DFT results

r²SCAN gives the (221) B2 ScCo surface a surface energy of 2.06 J/m2.
SevenNet-0+D3(BJ) (machine-learned potential) predicts that C7H9NO2S [P1] (at 3 gigapascals) has a volume of 8.0 Å³/atom. When C7H9NO2S (P1) at ambient pressure is measured, the volume is 10.14 Å³/atom (295 K, diffraction).
SevenNet-0 (machine-learned potential) predicts that Au1 Co1 Si2 Sr2 [P-4m2] (remark: not the ground state; doubtful: it relaxed to a cell whose proportions differ from the given one's by over 8%; without LO-TO splitting) has a highest zone-center phonon of 309 cm-1.
r²SCAN gives B1 Ga1 Ta2 [P63/mmc] a states at the Fermi level of 0.21 per eV per atom.